Computed values

melt-quenched amorphous silicon barium oxide (Ba/(Si+Ba) = 0.4) by r2SCAN+rVV10 (remark: a learned potential made the glass) -> amorphous limit of thermal conductivity (Cahill–Pohl) at 300 K 0.74 W m⁻¹ K⁻¹, Cahill–Pohl κ_min(T → ∞) 0.80 W m⁻¹ K⁻¹, longitudinal sound velocity 4.40 km s⁻¹, transverse elastic wave velocity 2.33 km s⁻¹
NbNiO6Sr2 (space group I4/m) by r2SCAN+U -> absorption cross section per particle volume (C_abs/V) for a small sphere immersed in water, 400 to 700 nm 5.3 μm²/μm³, absorption cross section per particle volume (C_abs/V) for a small sphere immersed in water, 700 to 1350 nm 7.9 μm²/μm³
anti-CdI2-type Ti2O (space group P-3m1), Al substituting for Ti, 1 in 18 by r²SCAN -> N(E) within ~0.4 eV of EF 0.336 states/eV per atom
CdI2-type S2Si, (0001) in-plane biaxial strain of +1.5% by rVV10 -> strain energy per atom 5.652 meV/atom, half-trace of the in-plane stress tensor (compression negative) 3.145 GPa
BaCu2Si2 (space group I4/mmm) by r²SCAN -> ħω_p (intraband, unscreened) 5.38 eV, smallest principal value of unscreened ħω_p 5.03 eV, lowest volume plasmon energy Ep 13.67 eV, percentage of solar radiation absorbed by an opaque slab 47 %, luminous transmittance of a 10 nm thick film 41 %, width of the hyperbolic frequency range 0.00 eV
Al3SiSr4 (space group Pmm2) by r²SCAN -> (ρλ)_max (worst transport axis) 59.7 ×10⁻¹⁶ Ω m², spin polarization P of the electric current -10 %
TaPt9Al2 (space group P4/mmm) by r²SCAN -> magnitude of e²qQ/h at the Al site 0.450 MHz, highest-frequency Al NQR line 0.135 MHz
FeNiZr2 (space group Amm2) by r²SCAN -> site-projected magnetic moment of Fe 2.20 μ_B
C16H15N3O (space group P-1) by r2SCAN+rVV10 -> zz component of the O electric-field-gradient tensor in its principal axis system -13.8 ×10²¹ V/m², EFG asymmetry (O) 0.52, magnitude of e²qQ/h at the O site 8.56 MHz, highest-frequency O NQR line 2.45 MHz
RuRh5Pt2 (space group I4/mmm) by r²SCAN -> density of states at the Fermi energy 1.10 per eV per atom
B6BrCs3H12Se4 (space group P63mc), beryllium-for-boron substitution (Be_B), Wyckoff 6c, x = 0.44, y = 0.56, z = 0.67 by r2SCAN with HSE06 band edges (remark: further charges may be stable) -> (-/+) defect level above the top of the valence band 2.15 eV, (-/+) defect level below the bottom of the conduction band 3.47 eV
hexagonal Cl3La by HSE06 -> calculated energy band gap 5.77 eV [experimental value: band gap = 7.0 eV]
HfIr6Y5 (space group Cmmm) by r²SCAN -> average Bader volume per Y atom 13.5 Å³, average Bader volume per Hf atom 12.9 Å³, average Bader volume per Ir atom 25.6 Å³
Cu3Au-type Ir3Ti, manganese-for-titanium substitution (Mn_Ti), site fraction 1/8 by HSE06 (remark: doubtful) -> substitution energy 3.03 eV
NSnY3 (space group Cmcm) by r²SCAN -> density of states at the Fermi energy 0.55 per eV per atom
Lu2CrAlO6 (space group P4/mmm) by HSE06 (remark: not the ground state) -> elastic tensor component C44 104.7 GPa, largest on-site spin moment 2.440 μ_B, Poisson's ratio (Hill) 0.256, longitudinal acoustic velocity (polycrystalline average) 6.790 km s⁻¹, speed of sound (shear waves, polycrystal) 3.887 km s⁻¹, Debye temperature derived from elastic moduli 591.8 K